DFT results

formula & symmetry & case & method & remark & result & expt. \\
\hline
Rb2MnCr2Te5 & P3m1 & - & r2SCAN+rVV10 & the magnetic order is undecided & maximum atomic magnetic moment μ_max 4.36 μB; saturation magnetisation μ_0M_s 0.42 T; energetic preference for ferromagnetism over the lowest-lying alternative ordering 0.0 meV per magnetic atom & - \\
Zr5Si3C & P63/mcm, #193 & - & a learned potential, quasi-harmonic to first order, on a structure that the potential relaxed and DFT didn't & - & direction-averaged linear CTE at room temperature (MLIP) 7.8 ×10⁻⁶ K⁻¹; Grüneisen parameter γ at room temperature (MLIP) 1.66; constant-volume temperature derivative of pressure at room temperature from a machine-learned force field 3.52 MPa/K; linear thermal expansion coefficient along the a axis at room temperature from a machine-learning potential 2.4 ×10⁻⁶ K⁻¹; αb (300 K, MLIP) 2.4 ×10⁻⁶ K⁻¹; αc (300 K, MLIP) 18.8 ×10⁻⁶ K⁻¹ & - \\
CuI, doped with 10^16.5 cm⁻³ O, grown at 340 °C with anion share 0.75 & - & - & VASP (PBEsol with hybrid band edges) & - & log10 p (cm^-3) 19.11; acceptor binding energy 0.391 eV; log₁₀ of the concentration of compensating charges in cm⁻³ 18.06; log₁₀ of the solute saturation concentration in cm⁻³ 19.60; supersaturation (μ − μ_sat) -0.511 eV & - \\
half-Heusler TiNiGe & F-43m, #216 & - & DFT-PBEsol & - & minimum optical phonon frequency ω_min at the Γ point (imaginary modes negative) 245.9 cm⁻¹; orientationally averaged electronic relative permittivity εr,∞ 21.68; lattice thermal conductivity at room temperature, averaged over x, y and z 24.25 W/m-K; direction-averaged lattice contribution to the thermal conductivity at room temperature with every element isotopically pure 27.17 W/m-K; zero-frequency electronic refractive index (directional average) 4.657; birefringence Δn (ne − no) 0.000 & - \\
ScAlN2 & R-3m, #166 & - & DFT-PBEsol & - & minimum optical phonon frequency ω_min at the Γ point (imaginary modes negative) 217.2 cm⁻¹; orientationally averaged electronic relative permittivity εr,∞ 8.047; zero-frequency electronic refractive index (directional average) 2.837; birefringence Δn (ne − no) -0.026 & - \\
GaBAs2 & P-4m2, #115 & -2.4% axial strain in the [110] direction & DFT (LDA) & - & E_strained − E_unstrained 3.997 meV atom⁻¹; σ (uniaxial, tension positive) -2.881 GPa & - \\
Ba2SnSb2 & Immm & - & anisotropic Eliashberg theory in PBEsol & - & Tc (aniso. Eliashberg) 3.0 K & - \\
GaBP2 & P-4m2, #115 & -0.5% (001) biaxial strain & DFT-PBEsol & - & strain along the (001) plane normal 0.325 % & - \\
magnesium fluoride (MgF2) & I4/m, #87 & - & DFT-r2SCAN & - & crystal density 2.57 g/cm³; E_hull (compound itself excluded from the hull) 66 meV atom⁻¹; atomization energy per atom 4.93 eV/atom & MgF2 (P42/mnm): density 3.13 g/cm³ (293 K), cohesive energy 1471 kJ/mol (atomization energy of the solid) \\
KLiSe & P4/nmm, #129 & - & DFT-HSE06 & - & computed energy gap 3.54 eV & - \\
LuMgPd2 & Fm-3m, #225 & - & r2SCAN, for the best-conducting or the mean polarisation & - & lowest plasmon energy for the electric field along the most conductive direction or averaged over directions 11.58 eV & - \\
ScInN2 & R3m, #160 & +2.25% axial strain in the [11-20] direction & DFT-PBE & - & mean atomic volume 15.4 A^3/atom & - \\
NiAgCu2 & P4/mmm & - & DFT (LDA) & - & minimum optical phonon frequency ω_min at the Γ point (imaginary modes negative) 135.3 cm⁻¹ & - \\
TiMoB3 & Cmcm & - & SevenNet-0 (machine-learned potential) & - & minimum optical phonon frequency ω_min at the Γ point (imaginary modes negative) 70.32 cm⁻¹ & - \\
Li2TcBr6 & R-3, #148 & - & r2SCAN+rVV10 & - & maximum atomic magnetic moment μ_max 2.21 μB; saturation magnetisation μ_0M_s 0.00 T; energetic preference for ferromagnetism over the lowest-lying alternative ordering -8 meV per magnetic atom & - \\
LaTaO4 & Pbcm & - & r2SCAN+rVV10 & - & crystal density 7.74 g/cm³; E_hull (compound itself excluded from the hull) 21 meV atom⁻¹; atomization energy per atom 7.54 eV/atom & - \\
CaF2 & Fm-3m & at 4 GPa & DFT-r2SCAN & - & direction-averaged hole mass mh (harmonic mean) 1.910 mₑ & - \\
Li9Cu5Si5 & I-4, #82 & - & DFT-r2SCAN & - & minimum ħω_p over polarizations 6.19 eV; solar absorptance of a flat surface 21 %; −ε1/ε2 at 532 nm 3.56; R(532 nm) 80 %; visible light transmittance of a film 10 nm thick 79 %; polarization-dependent reflectance difference (532 nm) 0 points & - \\
ZrSn2 & Fddd & - & r2SCAN+rVV10 & - & solar absorptance of a flat surface 43 %; −ε1/ε2 at 633 nm 0.00; R(633 nm) 52 %; visible light transmittance of a film 10 nm thick 20 %; polarization-dependent reflectance difference (633 nm) 9 points & - \\
TaW & Pm-3m, #221 & - & PET-OMAD-S (machine-learned potential) & - & transverse acoustic velocity vT in polycrystalline form 1.795 km s⁻¹; Debye temperature ΘD from the average sound velocity 236.9 K & - \\
YAg2Al & Fm-3m, #225 & - & DFT-PBEsol & - & near-Fermi-level density of states (DOS, window half-width ≈ 0.2 eV) 0.368 states/eV per atom; Fermi-surface average of vF 6.611 10⁵ m/s; Voigt–Reuss–Hill shear modulus 20.83 GPa; Young's modulus (Voigt–Reuss–Hill average) 58.24 GPa; elastic stiffness c11 115.2 GPa; elastic stiffness c12 85.19 GPa & - \\
lithium (Li) & Im-3m, #229 & - & optB88-vdW & - & mean atomic volume 19.9 A^3/atom & volume 21.61 Å³/atom (293 K, diffraction) \\
Föppl-structure lithium peroxide & - & P = 4.5 GPa & DFT-PBEsol & - & minimum optical phonon frequency ω_min at the Γ point (imaginary modes negative) 147.8 cm⁻¹; lattice thermal conductivity at room temperature, averaged over x, y and z 9.007 W/m-K; lattice thermal conductivity κ⊥ (normal to c) at room temperature 10.08 W/m-K; lattice thermal conductivity κL along c at room temperature 6.862 W/m-K; direction-averaged lattice contribution to the thermal conductivity at room temperature with every element isotopically pure 9.110 W/m-K & - \\
Cs2SCl6 & Fm-3m, #225 & - & time-dependent LDA & - & position of the main maximum of −Im(1/ε) in TD-DFT 23.2 eV & - \\